First-principles data

compound & symmetry & case & method & remark & result & measured \\
\hline
α-scandium oxide hydroxide & Pnma & - & r2SCAN+rVV10 & - & D$_{calc}$ 3.31 g cm⁻³; formation energy with respect to competing phases -8 meV atom⁻¹; cohesive energy per atom 5.93 eV per atom & ScO(OH) (orthorhombic, Cmcm): density = 3020 kg/m³, or 3.02 g/cm³ \\
rhombohedral Ti$_2$InN & R$\bar{3}$m & - & isotropic Eliashberg theory in PBEsol & - & superconducting critical temperature T$_c$ from the isotropic Eliashberg equations 3.8 K & Ti2InN (Cr2AlC type, P63/mmc): superconducting temperature = 7.3 K (polycrystal, resistivity) \\
cubic ScTaOs$_2$ & Fm$\bar{3}$m & - & PBEsol & - & E$_{form}$ -0.5 eV per atom & - \\
monoclinic Na$_2$ZrSe$_3$ & C2/m & - & r2SCAN+rVV10 & without LO-TO splitting & highest-frequency Γ mode without LO–TO splitting 244 cm^-1 & - \\
monoclinic niobium dioxide bromide(001) slab & P2$_1$/m & - & band alignment in G0W0 (on r2SCAN's bands) & - & IP (G0W0, most stable surface) 8.58 eV; depth of the G0W0 quasiparticle conduction band edge below the vacuum level 5.10 eV & - \\
Rb4ClF3 & Pm-3m & - & PBE & - & average electronic part of the relative permittivity 2.096; n$_∞$ (orientational average) 1.448; optical birefringence (extraordinary minus ordinary) 0.000 & - \\
rhombohedral SiHTe & R$\bar{3}$ & - & r2SCAN & - & D$_{calc}$ 2.77 g cm⁻³; cohesive energy per atom 3.13 eV per atom & - \\
cubic NaCaP & F$\bar{4}$3m & - & HSE06 & - & calculated smallest valence-to-conduction band separation at the same k-point 2.76 eV & - \\
NiVO3 & Pnma & - & r2SCAN+rVV10 & - & net spin moment 0.0 μB per atom & - \\
RhNb3Se6 & P6322 & - & r2SCAN, from the optical spectrum & - & intraband plasma energy ħω_p 1.36 eV & - \\
rhombohedral KNCO & R3m & - & PBEsol & - & static relative permittivity 4 & - \\
orthorhombic WIrSi & Pnma & - & r2SCAN & - & D$_{calc}$ 15.84 g cm⁻³ & - \\
Rb4CdBr6 & R-3c & - & r2SCAN+rVV10 & - & maximum Brillouin figure of merit n⁷p²/(ρv) 166.4 10⁻⁹ m² s/kg; pressure dependence of the mean index of refraction d⟨n⟩/dP 30.05 10⁻³ per GPa; largest stress-optical coefficient 3.9 per TPa; highest AO figure of merit for longitudinal acoustic waves 15.84 10⁻¹⁵ s³/kg & - \\
tetragonal Co$_5$Ga$_3$ & P4/mmm & - & r2SCAN & the magnetic order is undecided & largest atomic magnetic moment 1.74 Bohr magnetons; net magnetization 0.74 T; magnitude of the spin polarisation P at the Fermi energy 47 %; energetic preference for ferromagnetism over the lowest-lying alternative ordering 1 meV per magnetic atom & - \\
tetragonal AgCuBr$_4$ & P4$_2$/m & - & r2SCAN+rVV10 & - & D$_{calc}$ 4.34 g cm⁻³; cohesive energy per atom 2.44 eV per atom & - \\
B1 lead(II) selenide(001) slab & - & 6.1 Å film & PBEsol & - & E$_{vac}$ − E$_{VBM}$ 4.4 eV & - \\
rhombohedral ZnAl$_3$ZrN$_5$ & R3m & - & HSE06 & - & calculated energy band gap 3.1 eV & - \\
tetragonal MgHgS$_2$ & P$\bar{4}$m2 & +1% biaxial strain in the (001) plane & PBEsol on HSE06 bands + SOC & - & directionally averaged electron mobility at 300 K 216.1 cm² V⁻¹ s⁻¹; mean mobility of electrons parallel to the strained plane at T = 300 K 216.9 cm² V⁻¹ s⁻¹; electron mobility perpendicular to the strained plane at 300 K 214.5 cm² V⁻¹ s⁻¹ & - \\
tetragonal Lu$_2$Ag$_2$Al & P4/mbm & - & r2SCAN & - & calculated energy band gap 0.0 eV & - \\
VO2 & I4/m & - & r2SCAN+U & - & largest atomic magnetic moment 0.80 Bohr magnetons; net magnetization 0.32 T; energetic preference for ferromagnetism over the lowest-lying alternative ordering 8 meV per magnetic atom & - \\
rhombohedral AlBAs$_2$ & R3m & -2.25% biaxial strain in the (0001) plane & PET-OMAD-S (machine-learned potential) & - & strain energy 10.46 meV atom⁻¹; ⟨σ$_∥$⟩ (tension positive) -4.372 GPa & - \\
zinc-blende ZnS & F$\bar{4}$3m & -2% biaxial strain in the (001) plane & PBEsol & - & modulus of rigidity (Hill average) 34.10 GPa; aggregate Young's modulus Y (VRH) 90.36 GPa; strain energy 5.373 meV atom⁻¹; isotropic Poisson ratio (VRH) 0.325; longitudinal sound speed in the polycrystalline material 5.532 km/s & unstrained ZnS (F-43m): Young's modulus = 73.8 GPa (multispectral grade, hot isostatically pressed), longitudinal speed of sound = 5.4 km/s (from the elastic moduli and density); unstrained ZnS (β, F-43m): shear modulus = 31.2 GPa, Poisson's ratio = 0.32 \\
rhombohedral InB$_2$N$_3$ & R$\bar{3}$c & freestanding sheet, 2 layers & rev-vdW-DF2 & - & energy of cleavage 0.4 J/m^2 & - \\
tetragonal SrZrV$_2$O$_8$ & I$\bar{4}$ & - & r2SCAN & - & D$_{calc}$ 4.79 g cm⁻³; formation energy with respect to competing phases 53 meV atom⁻¹; cohesive energy per atom 6.31 eV per atom & - \\
tetragonal europous sulfate & I4$_1$/a & - & r2SCAN+rVV10 & - & calculated energy band gap 2.0 eV & - \\
SbGa3P4 & I-42m & - & PBEsol & doubtful: the cell is unstable against strain in DFT & elastic stiffness constant C$_{11}$ 78.58 GPa; elastic stiffness constant C$_{12}$ 59.20 GPa; elastic stiffness constant C$_{13}$ 58.28 GPa; elastic stiffness constant C$_{33}$ 79.11 GPa; elastic stiffness constant C$_{44}$ -105.9 GPa & - \\
K3Cu3As2 & R-3m & temperature: 600, doping: 20 & a constant relaxation time in r2SCAN with spin-orbit coupling & - & thermopower at 600 K for electron doping of 10²⁰ cm⁻³ within the constant scattering time approximation -233 μV/K; CRTA Seebeck coefficient α at a p-type carrier density of 10²⁰ cm⁻³ and 600 K 318 μV/K & - \\
cubic Mn$_2$CrSi & Fm$\bar{3}$m & - & PBE & - & K$_0$ 265 GPa & - \\
D022 titanium trialuminide & - & - & EAM (force field) & doubtful: it relaxed to a cell whose proportions differ from the given one's by over 8% & wavenumber of the lowest-lying optical phonon at the Brillouin zone centre (negative if imaginary) 224.3 cm^-1 & - \\
rock-salt LiCl & Fm-3m & - & PBEsol & - & electron effective mass 0.46 m₀ & - \\
monoclinic AsPS$_3$ & C2 & - & r2SCAN+D4 & - & net spin moment 0.0 μB per atom & - \\
rhombohedral thallic iodate & R$\bar{3}$ & - & r2SCAN+rVV10 & - & lowest Γ-point optical vibrational wavenumber 55 cm^-1; maximum phonon frequency ω$_{max}$ at Γ (with NAC) 814 cm^-1; minimum eigenvalue of the static dielectric tensor 6.97 & - \\